Computed values

We ran DFT (r2SCAN) on CaCu₂ [#227] and found that its plasma frequency anisotropy ωp,mid/ωp,max along the principal axes is 1, its flat-surface solar absorptance is 25 %, its visible light transmittance of a film 10 nm thick is 48 %, its plasmonic quality factor −ε1/ε2 at 633 nm is 1.34, its optical reflectivity at a wavelength of 633 nm is 71 % and its reflectance difference between polarizations at 633 nm is 0 points.

We ran DFT (r2SCAN) on Ca₃Ag₂In [#65] and found that its absorptive part of the interband relative permittivity at 0.5 eV is 119, its absorptive part of the interband relative permittivity at 0.75 eV is 60, its absorptive part of the interband relative permittivity at 1 eV is 21, its absorptive part of the interband relative permittivity at 1.25 eV is 10, its absorptive part of the interband relative permittivity at 1.5 eV is 8.6 and its absorptive part of the interband relative permittivity at 2 eV is 5.9.

When an Al atom occupying a Sn lattice site (Al_Sn) in Au₃SnP₇ [#11] (1 in every 4 substituted) is calculated with hybrid DFT (HSE06), the computed width of the largest electronic gap close to EF is 0.425 eV and the computed occupied-unoccupied gap is 0.000 eV.

We ran DFT (r2SCAN) on Zr₂CuN [#194] and found that its magnetic moment is 0.00 μB per atom.

When the (010) surface of orthorhombic LaYO3 [Pnma] is calculated with DFT (r2SCAN), the specific surface energy is 1.22 J m-2.

When Mg₄CuAu₅ [#123] is calculated with DFT (r2SCAN), the resistivity × MFP, worst axis is 11.7 ×10⁻¹⁶ Ω m².

When KBaHgBi [#216] is calculated with PET-MAD-S 1.6 (machine-learned potential) (remark: without LO-TO splitting), the highest-frequency Γ mode without LO–TO splitting is 115 cm⁻¹.

We ran r2SCAN+U on K₂VO₃ [#63] (remark: the magnetic order is undecided) and found that its highest magnetic moment on any atom is 0.75 Bohr magnetons, its Js is 0.13 T and its magnetic energy difference ΔE = E_other − EFM (lowest-energy other order) is 0.0 meV per magnetic atom.

When LiAg₃Ir₂O₆ [#12] is calculated with DFT (r2SCAN), the absorptive part of the interband relative permittivity at 0.5 eV is 20, the absorptive part of the interband relative permittivity at 0.75 eV is 9.4, the absorptive part of the interband relative permittivity at 1 eV is 4.4, the absorptive part of the interband relative permittivity at 1.25 eV is 1.5, the absorptive part of the interband relative permittivity at 1.5 eV is 1.1 and the absorptive part of the interband relative permittivity at 2 eV is 4.5.

When chalcopyrite magnesium silicon nitride [#122] is calculated with GW (G0W0@HSE06), the computed band gap is 5.26 eV. As measured, MgSiN2 (wurtzite-type superstructure, orthorhombic, Pna21) has a band gap of 5.6 eV (powder, X-ray absorption and emission spectroscopy).

We ran G0W0@r2SCAN, with spin-orbit coupling where it matters, averaged at 300 K, over all directions on RaIn₂P₂ [#194] and found that its ⟨mh*⟩ (G₀W₀) is 0.135 m₀.

We ran r2SCAN+U on UPuO₄ [#166] and found that its magnetic moment is 1.00 μB per atom.